Calculated properties

crystal & space group & case & method & result & measured \\
\hline
HfWSi & Pnma & Al substituting for Si, 1 in 8 & r2SCAN & unit-cell parameter a 6.938 Å; b-axis lattice constant 3.494 Å; c lattice constant 8.200 Å; mean distance between the dopant and its 9 nearest neighbours 2.716 Å; volume change per atom 0.791 % & - \\
CHfInNb & P$\bar{3}$m1 & - & r2SCAN & unit-cell parameter a 3.247 Å; c lattice constant 14.61 Å; calculated density 9.918 g cm⁻³; average nearest-neighbor distance ⟨d$_{NN}$⟩ 2.432 Å & - \\
chalcopyrite P$_{2}$SnZn & I$\bar{4}$2d & S dopant on a P site, sublattice concentration 1/16 & r2SCAN & unit-cell parameter a 5.666 Å; c lattice constant 11.35 Å; mean distance between the dopant and its 4 nearest neighbours 2.524 Å; volume change per atom 0.747 % & - \\
Ti2ZrRh3 & P4/mmm & - & PBEsol & unit-cell parameter a 3.004 Å; c lattice constant 10.19 Å; calculated density 8.950 g cm⁻³; average nearest-neighbor distance ⟨d$_{NN}$⟩ 2.650 Å; mean bond length at the Rh site for 4-fold coordination 2.606 Å & - \\
B$_{4}$Mg & Pnma & Sb dopant on a Mg site, dopant: Sb, 25% & r2SCAN & unit-cell parameter a 5.422 Å; b-axis lattice constant 4.426 Å; c lattice constant 7.762 Å; mean distance between the dopant and its 5 nearest neighbours 2.533 Å; volume change per atom 4.827 % & - \\
ZrGeO4 & Cmmm & -2.25% uniaxial strain along [100] & r2SCAN & unit-cell parameter a 6.382 Å; b-axis lattice constant 6.673 Å; c lattice constant 3.104 Å; calculated density 5.725 g cm⁻³; average nearest-neighbor distance ⟨d$_{NN}$⟩ 1.922 Å; minimum distance from O to its nearest neighbors 1.842 Å & - \\
MnZr$_{4}$ & I4/m & - & r2SCAN & unit-cell parameter a 7.907 Å; c lattice constant 3.275 Å; calculated density 6.809 g cm⁻³; average nearest-neighbor distance ⟨d$_{NN}$⟩ 2.752 Å; smallest interatomic separation 2.752 Å & - \\
Mo$_{2}$W & P$\bar{1}$ & - & r2SCAN & unit-cell parameter a 2.739 Å; b-axis lattice constant 5.245 Å; c lattice constant 6.884 Å; calculated density 13.17 g cm⁻³; average nearest-neighbor distance ⟨d$_{NN}$⟩ 2.735 Å; minimum distance from Mo to its nearest neighbors 2.735 Å & - \\
CaGeO3 perovskite & Pnma & Se substituting for O (4-fold site), 1 in 24 & HSE06 & unit-cell parameter a 5.297 Å; b-axis lattice constant 7.729 Å; c lattice constant 5.301 Å; mean distance between the dopant and its 2 nearest neighbours 2.274 Å; volume change per atom 5.078 % & - \\
B$_{4}$W & P6$_{3}$/mmc & - & SCAN & unit-cell parameter a 2.939 Å; c lattice constant 10.926 Å & - \\
Al$_{2}$LaPd$_{2}$ & P4/nmm & - & PBEsol & unit-cell parameter a 4.392 Å; c lattice constant 9.976 Å; calculated density 7.003 g cm⁻³; average nearest-neighbor distance ⟨d$_{NN}$⟩ 2.664 Å; minimum distance from Al to its nearest neighbors 2.483 Å; distance from Al to its farthest first-shell neighbor 2.542 Å & a = 4.439, c = 9.915 Å (tetragonal CaBe2Ge2 type, powder X-ray diffraction) \\
S$_{5}$Se$_{3}$Sn$_{3}$Ti & Pm & Bi dopant on a S site (site 1 of 5), dopant: Bi, 10% & r²SCAN+D3(BJ) & unit-cell parameter a 6.529 Å; b-axis lattice constant 3.679 Å; c lattice constant 11.89 Å; volume change per atom 1.521 % & - \\
BaO$_{9}$Ti$_{4}$ & Pmmn & - & r²SCAN0 & unit-cell parameter a 3.763 Å; b-axis lattice constant 14.491 Å; c lattice constant 6.275 Å & a = 3.797, b = 14.532, c = 6.294 Å (X-ray powder diffraction, on the paper's own axes) \\
rutile F$_{2}$Mg & P4$_{2}$/mnm & - & revPBE & unit-cell parameter a 4.763 Å; c lattice constant 3.126 Å & a = 4.628 Å (X-ray diffraction) \\
Hg5Se2Te3 & R3m & - & r2SCAN & unit-cell parameter a 4.543 Å; c lattice constant 55.52 Å; calculated density 7.750 g cm⁻³; average nearest-neighbor distance ⟨d$_{NN}$⟩ 2.755 Å; minimum distance from Se to its nearest neighbors 2.670 Å; distance from Se to its farthest first-shell neighbor 2.737 Å & - \\
α-CoI$_{2}$ & - & - & PBEsol & unit-cell parameter a 3.798 Å & a = 3.96 Å \\
Ag$_{2}$CaS$_{4}$Si & Pmn2$_{1}$ & under biaxial strain of -1.5% in the (001) plane & r2SCAN & unit-cell parameter a 8.397 Å; b-axis lattice constant 6.627 Å; c lattice constant 6.595 Å; calculated density 3.729 g cm⁻³; average nearest-neighbor distance ⟨d$_{NN}$⟩ 2.296 Å; minimum distance from S to its nearest neighbors 2.120 Å & - \\
bixbyite In2O3 & Ia-3 & - & AM05 & unit-cell parameter a 10.167 Å & a = 10.117 Å (cubic bixbyite, single crystal, flux-grown) \\
Mo$_{3}$Si$_{4}$Zr$_{2}$ & P2$_{1}$/c & - & r2SCAN & unit-cell parameter a 6.701 Å; b-axis lattice constant 6.739 Å; c lattice constant 6.594 Å & - \\
As$_{6}$La$_{5}$Y & C2/m & - & r2SCAN & unit-cell parameter a 7.522 Å; b-axis lattice constant 13.03 Å; c lattice constant 7.521 Å & - \\
AsIn$_{3}$S$_{3}$ & Cm & uniaxial [001] strain of +3% & HSE06 & unit-cell parameter a 13.74 Å; b-axis lattice constant 4.055 Å; c lattice constant 7.381 Å; calculated density 4.221 g cm⁻³; average nearest-neighbor distance ⟨d$_{NN}$⟩ 2.476 Å; minimum distance from In to its nearest neighbors 2.397 Å & - \\
O$_{2}$SnSr & Pmmn & - & HSE06 & unit-cell parameter a 3.748 Å; b-axis lattice constant 6.111 Å; c lattice constant 7.524 Å; calculated density 4.593 g cm⁻³; average nearest-neighbor distance ⟨d$_{NN}$⟩ 2.104 Å & - \\
CoNi$_{2}$PtSi$_{5}$ & P3m1 & - & r2SCAN & unit-cell parameter a 3.732 Å; c lattice constant 9.921 Å; calculated density 7.103 g cm⁻³; average nearest-neighbor distance ⟨d$_{NN}$⟩ 2.297 Å & - \\
C15 Co$_{2}$Zr & Fd$\bar{3}$m & - & r2SCAN & unit-cell parameter a 6.839 Å & a = 6.935 Å (MgCu2 type) \\